Calculated properties

Crystal & Symmetry & expt. & Method & Result \\
\hline
hexagonal Ba$_3$Ru$_2$TaO$_9$ (barium ruthenium tantalum oxide) & P6$_3$/mmc & - & DFT-r2SCAN & energy above hull 0.0 meV/atom; cohesive energy 6.01 eV/atom; states at Fermi level 0.24 per eV per atom; unenhanced Sommerfeld coefficient 8.4 mJ/(mol K²); density 7.68 g/cm³; formation energy with spin-orbit coupling -2.533 eV/atom \\
orthorhombic MgAg$_3$Ga$_2$ intermetallic & Cmmm & - & DFT-r2SCAN & energy above hull 43 meV/atom; cohesive energy 2.71 eV/atom; states at Fermi level 0.30 per eV per atom; unenhanced Sommerfeld coefficient 4.26 mJ/(mol K²); density 7.85 g/cm³ \\
tetragonal Ba$_2$MnPt$_4$Sb$_3$ (barium manganese platinum antimonide) & P$\bar{4}$m2 & - & DFT-r2SCAN & energy above hull 62 meV/atom; cohesive energy 4.63 eV/atom; states at Fermi level 0.43 per eV per atom; unenhanced Sommerfeld coefficient 10.0 mJ/(mol K²); density 10.38 g/cm³; formation energy with spin-orbit coupling -0.835 eV/atom \\
monoclinic In$_4$BiTe$_2$ (indium bismuth telluride) & C2/m & - & r2SCAN+rVV10 & energy above hull 105 meV/atom; cohesive energy 2.75 eV/atom; states at Fermi level 0.32 per eV per atom; unenhanced Sommerfeld coefficient 5.32 mJ/(mol K²); density 6.71 g/cm³; formation energy with spin-orbit coupling -0.153 eV/atom \\
tetragonal CrNi$_9$Zn$_2$ intermetallic & P4/mmm & - & DFT-r2SCAN & energy above hull 6 meV/atom; cohesive energy 4.10 eV/atom; states at Fermi level 0.70 per eV per atom; unenhanced Sommerfeld coefficient 19.9 mJ/(mol K²); density 8.97 g/cm³ \\
tetragonal Y$_2$MgAu$_3$Zn$_4$ intermetallic & P$\bar{4}$m2 & - & DFT-r2SCAN & energy above hull 58 meV/atom; cohesive energy 3.16 eV/atom; states at Fermi level 0.45 per eV per atom; unenhanced Sommerfeld coefficient 10.7 mJ/(mol K²); density 9.08 g/cm³; formation energy with spin-orbit coupling -0.567 eV/atom \\
monoclinic Sc$_6$GeTe$_2$Se$_3$ & C2/m & - & DFT-r2SCAN & energy above hull 36 meV/atom; cohesive energy 4.88 eV/atom; states at Fermi level 0.49 per eV per atom; unenhanced Sommerfeld coefficient 13.9 mJ/(mol K²); density 5.19 g/cm³; formation energy with spin-orbit coupling -1.524 eV/atom \\
monoclinic PtAlTe$_4$ (platinum aluminum telluride) & C2/m & - & r2SCAN+rVV10 & energy above hull 49 meV/atom; cohesive energy 3.70 eV/atom; states at Fermi level 0.37 per eV per atom; unenhanced Sommerfeld coefficient 5.28 mJ/(mol K²); density 7.75 g/cm³; formation energy with spin-orbit coupling -0.377 eV/atom \\
orthorhombic Ni$_2$SiP & Pmmn & - & DFT-r2SCAN & energy above hull 59 meV/atom; cohesive energy 4.76 eV/atom; states at Fermi level 0.56 per eV per atom; unenhanced Sommerfeld coefficient 5.32 mJ/(mol K²); density 5.92 g/cm³ \\
NbWNi6 & Pmm2 & - & DFT-r2SCAN & energy above hull 0.0 meV/atom; cohesive energy 5.47 eV/atom; states at Fermi level 0.58 per eV per atom; unenhanced Sommerfeld coefficient 10.88 mJ/(mol K²); density 11.07 g/cm³; formation energy with spin-orbit coupling -0.177 eV/atom \\
orthorhombic HfRuSn intermetallic & Pnma & - & DFT-r2SCAN & energy above hull 137 meV/atom; cohesive energy 5.76 eV/atom; states at Fermi level 0.19 per eV per atom; unenhanced Sommerfeld coefficient 1.32 mJ/(mol K²); density 11.52 g/cm³; formation energy with spin-orbit coupling -0.450 eV/atom \\
triclinic Cu$_9$Se$_8$ (copper selenide) & P1 & - & DFT-r2SCAN & energy above hull 20 meV/atom; cohesive energy 3.43 eV/atom; states at Fermi level 0.75 per eV per atom; unenhanced Sommerfeld coefficient 29.9 mJ/(mol K²); density 6.02 g/cm³ \\
orthorhombic PtCu$_4$Zn$_3$ intermetallic & Pmma & - & DFT-r2SCAN & energy above hull 57 meV/atom; cohesive energy 3.39 eV/atom; states at Fermi level 0.28 per eV per atom; unenhanced Sommerfeld coefficient 5.36 mJ/(mol K²); density 10.52 g/cm³; formation energy with spin-orbit coupling -0.174 eV/atom \\
orthorhombic Ca$_2$CuN (calcium copper nitride) & Cmcm & - & DFT-r2SCAN & energy above hull 117 meV/atom; cohesive energy 3.77 eV/atom; states at Fermi level 0.12 per eV per atom; unenhanced Sommerfeld coefficient 1.12 mJ/(mol K²); density 3.43 g/cm³ \\
tetragonal MoFe$_2$Pt intermetallic & I$\bar{4}$m2 & - & DFT-r2SCAN & energy above hull 154 meV/atom; cohesive energy 5.21 eV/atom; states at Fermi level 0.66 per eV per atom; unenhanced Sommerfeld coefficient 6.16 mJ/(mol K²); density 12.3 g/cm³; formation energy with spin-orbit coupling -0.047 eV/atom \\
Co2Ni3Pt3 & Pmmm & - & DFT-r2SCAN & energy above hull 16 meV/atom; cohesive energy 5.17 eV/atom; states at Fermi level 0.83 per eV per atom; unenhanced Sommerfeld coefficient 15.68 mJ/(mol K²); density 14.39 g/cm³; formation energy with spin-orbit coupling -0.103 eV/atom \\
orthorhombic La$_2$MnNiSi$_4$ (lanthanum manganese nickel silicide) & Amm2 & - & DFT-r2SCAN & energy above hull 42 meV/atom; cohesive energy 5.00 eV/atom; states at Fermi level 0.42 per eV per atom; unenhanced Sommerfeld coefficient 7.92 mJ/(mol K²); density 5.56 g/cm³ \\
Ca2Pt4Zn3Al & P-4m2 & - & DFT-r2SCAN & energy above hull 45 meV/atom; cohesive energy 4.34 eV/atom; states at Fermi level 0.32 per eV per atom; unenhanced Sommerfeld coefficient 7.5 mJ/(mol K²); density 9.77 g/cm³; formation energy with spin-orbit coupling -0.817 eV/atom \\
hexagonal Pt$_2$ZrGa intermetallic & P6$_3$/mmc & - & DFT-r2SCAN & energy above hull 0.0 meV/atom; cohesive energy 6.06 eV/atom; states at Fermi level 0.52 per eV per atom; unenhanced Sommerfeld coefficient 4.92 mJ/(mol K²); density 13.29 g/cm³; formation energy with spin-orbit coupling -1.075 eV/atom \\
hexagonal Ti$_2$NbZn$_6$ intermetallic & P6/mmm & - & DFT-r2SCAN & energy above hull 86 meV/atom; cohesive energy 2.92 eV/atom; states at Fermi level 0.56 per eV per atom; unenhanced Sommerfeld coefficient 11.97 mJ/(mol K²); density 7.12 g/cm³ \\
orthorhombic ZrIrP (zirconium iridium phosphide) & Pnma & - & DFT-r2SCAN & energy above hull 0.0 meV/atom; cohesive energy 6.66 eV/atom; states at Fermi level 0.13 per eV per atom; unenhanced Sommerfeld coefficient 0.93 mJ/(mol K²); density 11.32 g/cm³; formation energy with spin-orbit coupling -1.246 eV/atom \\
Nb4AlC2Sb & P-6m2 & - & DFT-r2SCAN & energy above hull 69 meV/atom; cohesive energy 6.39 eV/atom; states at Fermi level 0.30 per eV per atom; unenhanced Sommerfeld coefficient 5.68 mJ/(mol K²); density 7.41 g/cm³; formation energy with spin-orbit coupling -0.502 eV/atom \\
orthorhombic Sc$_2$ZnP (scandium zinc phosphide) & Amm2 & - & DFT-r2SCAN & energy above hull 97 meV/atom; cohesive energy 4.18 eV/atom; states at Fermi level 0.59 per eV per atom; unenhanced Sommerfeld coefficient 5.56 mJ/(mol K²); density 4.32 g/cm³ \\
V6RuPd & Pm-3 & - & DFT-r2SCAN & energy above hull 28 meV/atom; cohesive energy 5.04 eV/atom; states at Fermi level 0.60 per eV per atom; unenhanced Sommerfeld coefficient 11.28 mJ/(mol K²); density 7.90 g/cm³ \\
Mg3Ag2Zn & Cmmm & - & DFT-r2SCAN & energy above hull 19 meV/atom; cohesive energy 2.22 eV/atom; states at Fermi level 0.26 per eV per atom; unenhanced Sommerfeld coefficient 3.72 mJ/(mol K²); density 5.51 g/cm³ \\
filled skutterudite Ru$_4$LaSb$_{12}$ & - & Sommerfeld coefficient 46.9 mJ/(mol K²) (at low temperatures, by thermal-relaxation calorimetry, on a single crystal) & DFT-r2SCAN & energy above hull 0.0 meV/atom; cohesive energy 3.92 eV/atom; states at Fermi level 0.49 per eV per atom; unenhanced Sommerfeld coefficient 19.4 mJ/(mol K²); density 8.18 g/cm³; formation energy with spin-orbit coupling -0.412 eV/atom \\
hexagonal ZrTaGaC (zirconium tantalum gallium carbide) & P$\bar{6}$m2 & - & DFT-r2SCAN & energy above hull 46 meV/atom; cohesive energy 6.74 eV/atom; states at Fermi level 0.34 per eV per atom; unenhanced Sommerfeld coefficient 3.24 mJ/(mol K²); density 9.55 g/cm³; formation energy with spin-orbit coupling -0.715 eV/atom \\
LaAuAl3 & I4mm & Sommerfeld coefficient 3.24 mJ/(mol K²) (from the heat capacity, on a polycrystal) & DFT-r2SCAN & energy above hull 0.0 meV/atom; cohesive energy 4.35 eV/atom; states at Fermi level 0.24 per eV per atom; unenhanced Sommerfeld coefficient 2.80 mJ/(mol K²); density 6.64 g/cm³; formation energy with spin-orbit coupling -0.743 eV/atom \\
tetragonal Mg$_{30}$MnAlO$_{32}$ (magnesium manganese aluminum oxide) & P4/mmm & - & r2SCAN+U & energy above hull 54 meV/atom; states at Fermi level 0.02 per eV per atom; unenhanced Sommerfeld coefficient 3.2 mJ/(mol K²); density 3.68 g/cm³ \\
Y8Sn3AsTe4 & R-3m & - & r2SCAN+rVV10 & energy above hull 11 meV/atom; cohesive energy 5.05 eV/atom; states at Fermi level 0.20 per eV per atom; unenhanced Sommerfeld coefficient 7.5 mJ/(mol K²); density 5.90 g/cm³; formation energy with spin-orbit coupling -1.409 eV/atom \\
tetragonal Sc$_3$AgIn$_2$ intermetallic & P4/mmm & - & DFT-r2SCAN & energy above hull 19 meV/atom; cohesive energy 3.74 eV/atom; states at Fermi level 0.57 per eV per atom; unenhanced Sommerfeld coefficient 8.10 mJ/(mol K²); density 6.06 g/cm³ \\
Y4Ru3In & P4/mmm & - & DFT-r2SCAN & energy above hull 55 meV/atom; cohesive energy 5.09 eV/atom; states at Fermi level 0.54 per eV per atom; unenhanced Sommerfeld coefficient 10.24 mJ/(mol K²); density 7.58 g/cm³ \\